Calculated properties

| Crystal | Space group | lab value | Theory | Remark | Cell volume per atom [Å³ per atom] |
|---|---|---|---|---|---|
| cubic BAs | - | volume 13.63 Å³/atom (diffraction) | GFN1-xTB (tight binding) | - | 13.1 |
| monoclinic Cd2P2O7 | #12 | Cd2P2O7 (P-1): volume 12.12 Å³/atom (292 K, diffraction) | r2SCAN+U | - | 12.5 |
| rock-salt BaS | Fm-3m | volume 32.58 Å³/atom (diffraction) | GGA-PBE | - | 34.1 |
| tetragonal strontium iron niobium oxide (Sr2FeNbO6) | #123 | - | MACE-MPA-0 (machine-learned potential) | - | 13.2 |
| tetragonal hafnium vanadium nitride (Hf3VN4) | #123 | - | DFT-LDA | doubtful | 10.6 |
| hexagonal yttrium carbide (YC2) | #191 | YC2 (I4/mmm): volume 13.95 Å³/atom (diffraction) | DFT-LDA | - | 9.4 |
| trigonal Ta5C3S4 | #156 | - | GGA-PBE | - | 16.4 |
| rhombohedral calcium uranium oxide (Ca3UO6) | #148 | Ca3UO6 (P21): volume 14.16 Å³/atom (diffraction) | r²SCAN | - | 15.2 |
| cubic ReSTe | #216 | volume 21.11 Å³/atom (296 K, diffraction) | GGA-PBEsol | - | 21.0 |
| tetragonal Ga2AsN | #115 | - | PET-OMAD-S (machine-learned potential) | - | 16.4 |
| orthorhombic BaLu3O4N | #36 | - | GGA-PBE | - | 15.0 |
| rhombohedral TmBiPo3 | #160 | - | optB86b-vdW | - | 35.8 |